| formula | symmetry | method | result | experimental value |
|---|---|---|---|---|
| C49 HfSi2 | Cmcm, orthorhombic | DFT-PBEsol | phonon-limited resistivity along the most conductive direction at 300 K 11.56 μΩ cm; ratio of the resistivity along the least conductive direction to that along the most conductive 2.99; phonon-limited electrical resistivity at 77 K from the Ziman formula 1.69 μΩ cm; phonon-limited temperature coefficient of resistivity α (300 K) 0.402 % per K; τ_Drude(300 K) 21.1 fs; Drude plasma frequency ω_p from PBEsol 3.81 eV | plasma energy = 1.5 eV (Drude parameters from optical data collated by Nava et al.) |
| Ti3Ni4Al2 | P-3m1 | DFT (r2SCAN) | phonon-limited resistivity along the most conductive direction at 300 K 125.03 μΩ cm | - |